Computed values

According to PET-OMAD-S (machine-learned potential), YInC$_{3}$N$_{6}$ (space group No. 8) has a lowest optical phonon at the zone centre (negative if imaginary) of 93.70 cm⁻¹.
At the hybrid DFT (HSE06) level, a vacancy–nitrogen defect pair (V$_{W}$–N$_{Se}$) in 2H-WSe$_{2}$ (remark: N_Se–v_W(0) is lower with its parts further apart; another spin is within 0.1 eV) shows a net spin moment (charge 0) of 3 μB.
According to DFT (r2SCAN), Sc3NiCu2 (space group P4/mmm) (on the lattice of Sc3NiZn2) has a resistivity at 300 K of 24.9 μΩ cm.
At the DFT (r2SCAN) level, Ca$_{2}$LuNbO$_{6}$ (space group No. 14) shows a rms displacement at 298 K (Nb, a) of 0.058 Å, a rms displacement at 298 K (Nb, b) of 0.057 Å, a rms displacement at 298 K (Nb, c) of 0.057 Å, a rms displacement at 298 K (O, a) of 0.084 Å, a rms displacement at 298 K (O, b) of 0.084 Å and a rms displacement at 298 K (O, c) of 0.087 Å.
At the DFT (r2SCAN) level, La$_{4}$MgRu$_{2}$ (space group No. 1) shows an energy of formation of -0.19 eV per atom.
According to hybrid DFT (HSE06), La3Mg2TaO9 (space group P21/c) has a calculated band gap of 5.30 eV. Experimentally, LaMg0.6667Ta0.3333O3 (alloy, perovskite) has an optical gap of 4.6 eV (powder, diffuse reflectance).
At the r2SCAN+rVV10 level, MnS$_{5}$F (space group No. 1) shows a density of 2.71 g/cm³.
At the AM05 level, beta1-Cu$_{3}$Al (space group No. 225) (+1.5% strain applied along the [111] axis) shows a volume of 12.1 Å³ per atom.
At the DFT (r2SCAN) level, Fe$_{2}$PtCu (space group No. 123) shows a unscreened plasma energy of free electrons of 5.96 eV, a least unscreened plasma energy over polarisations of 5.42 eV, a plasmonic quality −ε1/ε2 at 633 nm of 0.41, a sunlight absorbed by an opaque piece of 34 %, a daylight through a 10 nm film of 22 % and a width of hyperbolic range of 0.00 eV.
At the DFT (PBEsol) level, Fe3PtPdNi7 (space group Pmm2) shows a density of states within about 0.4 eV of the Fermi level of 0.904 states/eV per atom, a spin polarisation near the Fermi level of -57.89 % and a largest spin moment on one atom of 3.036 μB.
According to DFT (r2SCAN), Zr$_{10}$RhSnSb$_{4}$ (space group No. 97) has an energy of formation of -0.75 eV per atom.
According to hybrid DFT (HSE06), CaZrV$_{2}$O$_{8}$ (space group No. 119) has a calculated band gap of 3.98 eV.
At the r2SCAN with HSE06 band edges level, Zr$_{3}$Si$_{2}$/silicon (001) (remark: this method failed its lab check) shows an electron barrier of 0.18 eV and a hole barrier of 0.94 eV.
At the DFT (r2SCAN) level, Sr$_{4}$CuAg$_{3}$ (space group No. 25) shows a reflectance (450 nm) of 57 %, a reflectance (550 nm) of 60 %, a reflectance (633 nm) of 65 % and a reflectance (650 nm) of 64 %.
At the r2SCAN+rVV10 level, Cs$_{3}$Na$_{3}$PbBr$_{8}$ (space group No. 166) shows a field gradient Vzz (Cs) of -10.3 ×10²¹ V/m², a field gradient's asymmetry (Cs) of 0.56, a quadrupole coupling size (Cs) of 0.854 MHz, a highest NQR line (Cs) of 0.177 MHz, a field gradient Vzz (Na) of 0.156 ×10²¹ V/m² and a field gradient's asymmetry (Na) of 0.87.
At the r2SCAN+rVV10 level, 2H-NbS$_{2}$ shows an energy of formation of -1.23 eV per atom. Measurements on NbS2 (phase not stated) find a formation enthalpy of -356 kJ/mol (298.15 K).
At the DFT (r2SCAN) level, La$_{3}$BO$_{3}$N$_{2}$ (space group No. 62) shows a rms displacement at 298 K (O, a) of 0.085 Å, a rms displacement at 298 K (O, b) of 0.104 Å, a rms displacement at 298 K (O, c) of 0.091 Å, a rms displacement at 298 K (N, a) of 0.086 Å, a rms displacement at 298 K (N, b) of 0.097 Å and a rms displacement at 298 K (N, c) of 0.073 Å.
According to hybrid DFT (HSE06), CdSnP2 (space group I-42d) (on the lattice of CdGeP2) has a calculated band gap of 1.66 eV. As measured, unstrained CdSnP2 (I-42d) has a band gap of 1.17 eV.
According to DFT (r2SCAN), Fe$_{4}$IrGa (space group No. 123) has a nearest neighbours (Fe–Fe) of 2.51 Å, a nearest neighbours (Fe–Ga) of 2.52 Å and a nearest neighbours (Fe–Ir) of 2.60 Å.
According to r2SCAN+U, MgCdZnMnTi$_{4}$O$_{12}$ (space group No. 1) has an energy of formation of -2.82 eV per atom.
At the r2SCAN+rVV10 level, Ge2O3(SO4) (space group Pmn21) shows a mean Bader basin volume (Ge) of 7.7 Å³, a mean Bader basin volume (S) of 3.9 Å³ and a mean Bader basin volume (O) of 16.7 Å³.
At the BLYP level, VNi$_{2}$ (space group No. 63) shows a net moment of 0.17 μB per atom.
According to DFT (r2SCAN), LaPuN$_{2}$I (space group No. 11) has a hole mass (along b) of 20 m_e and a hole mass (at 3° from c) of 40 m_e.
At the r2SCAN+rVV10 shifted to the HSE06 gap level, Cs$_{2}$LiCuCl$_{6}$ (space group No. 139) shows a refractive index at long wavelengths of 2.28, an electronic permittivity of 5.20, a birefringence at long wavelengths of 0.493, a birefringence at 589 nm of 0.012 and an onset of direct absorption at 1 per μm of 1.53 eV.